Calculated properties

r2SCAN+D3(BJ) predicts that RbCaSbCl6 in P312 (remark: doubtful: it includes the strain energy of another functional's geometry) has an E<sub>f</sub> of -1.9 eV/atom.
DFT-r2SCAN predicts that orthorhombic Yb<sub>5</sub>Si<sub>4</sub> in Pnma has an E<sub>f</sub> of -0.7 eV/atom. Experimentally, it has a formation enthalpy of -478.8 kJ/mol (298 K, Knudsen effusion mass spectrometry and weight loss).
DFT-HSE06 predicts that trigonal LiBaZnF<sub>6</sub> in P312 has an E<sub>f</sub> of -2.7 eV/atom.
DFT-r2SCAN gives monoclinic Cr<sub>7</sub>S<sub>8</sub> in C2/m (remark: not the ground state; doubtful: it includes the strain energy of another functional's geometry) an E<sub>f</sub> of -0.8 eV/atom.
DFT-PBE predicts that alpha-niobium dioxide has an E<sub>f</sub> of -2.5 eV/atom. In the lab, it shows a formation enthalpy of -795.91 kJ/mol (298 K).
r2SCAN+rVV10 predicts that CsCl-type RhIn has an E<sub>f</sub> of -0.5 eV/atom.
DFT-PBEsol gives monoclinic InSc<sub>3</sub>O<sub>6</sub> in Cm an E<sub>f</sub> of -3.1 eV/atom.
DFT-r2SCAN gives tetragonal YSc<sub>2</sub>Mg<sub>5</sub> in I4/mmm an E<sub>f</sub> of -0.1 eV/atom.
DFT-r2SCAN predicts that orthorhombic Mn<sub>4</sub>VPtC<sub>2</sub> in Immm (remark: doubtful: it includes the strain energy of another functional's geometry) has an E<sub>f</sub> of 0.0 eV/atom.
DFT-r2SCAN gives hexagonal Sr<sub>3</sub>Ta<sub>6</sub>Si<sub>4</sub>O<sub>26</sub> in P-62m an E<sub>f</sub> of -3.2 eV/atom.
PET-MAD-S 1.6 (machine-learned potential) predicts that tetragonal W<sub>2</sub>Al<sub>3</sub> in P4/m has an E<sub>f</sub> of 0.0 eV/atom.
PET-OMat-S (machine-learned potential) gives L12 TiNi<sub>3</sub> in Pm-3m an E<sub>f</sub> of -0.5 eV/atom. Measurements on TiNi3 (D024, P63/mmc) find a formation enthalpy of -140 kJ/mol.
DFT-r2SCAN predicts that cubic FeIr in Pm-3m has an E<sub>f</sub> of -0.2 eV/atom.
DFT-r2SCAN predicts that cubic Sc<sub>12</sub>Fe<sub>6</sub>In in Im-3 has an E<sub>f</sub> of -0.1 eV/atom.
SCAN+rVV10 gives monoclinic YBr<sub>3</sub> (yttrium bromide) in C2/m an E<sub>f</sub> of -2.3 eV/atom. As measured, YBr3 (R-3) has a formation enthalpy of -845.6 kJ/mol (298 K, solution calorimetry in 4 N HX).
vdW-DF2 gives orthorhombic Mn<sub>5</sub>Ru in Amm2 an E<sub>f</sub> of 0.0 eV/atom.